orthorhombic Sn₂Hg₃Se₂Te₃ (No. 44) / PET-OMAD-S (machine-learned potential) / volume: 26.6 Å³ per atom
monoclinic HfMnZn₂ (No. 11), without spin polarization / r2SCAN / volume: 14.7 Å³ per atom
tetragonal nickel monosilicide (No. 129) / PBEsol / volume: 11.3 Å³ per atom; vs measured: NiSi (Pnma): volume 12.09 Å³/atom (diffraction)
cubic Ni₄BeSi₇ (No. 215) / r2SCAN / volume: 12.6 Å³ per atom
Hf3C2 (R-3m) / MACE-MPA-0 (machine-learned potential) / volume: 15.0 Å³ per atom
rhombohedral WIr₃Si₄ (No. 146) / r2SCAN / volume: 14.2 Å³ per atom
orthorhombic NaK₂TlBr₄ (No. 65) / PBEsol / volume: 32.8 Å³ per atom
Cd5Mg2Te7 (R3m), -2.4% uniaxial strain along [0001] / PET-OMat-S (machine-learned potential) / volume: 35.4 Å³ per atom
tetragonal CeZr₂GeO₈ (No. 121) / r2SCAN / volume: 11.8 Å³ per atom
cubic IrPt₃ (No. 221) / r2SCAN+rVV10 / volume: 14.9 Å³ per atom
monoclinic Cd₆S₄TeSe (No. 5) / r2SCAN / volume: 22.2 Å³ per atom
monoclinic Pb₄(BO₃)₂(SO₄) (No. 14) / PBEsol / volume: 14.6 Å³ per atom; vs measured: volume 14.55 Å³/atom (294 K, diffraction)
SrSn3Se4 (Pm) / r2SCAN+rVV10 / volume: 27.7 Å³ per atom
monoclinic Y₂MgCo₅Ni₄ (No. 8) / r2SCAN / volume: 13.9 Å³ per atom
tetragonal BiCuTiO₄ (No. 99) / r2SCAN+rVV10 / volume: 15.3 Å³ per atom
rhombohedral Zr₂Ir₃In₂ (No. 166) / r2SCAN / volume: 19.1 Å³ per atom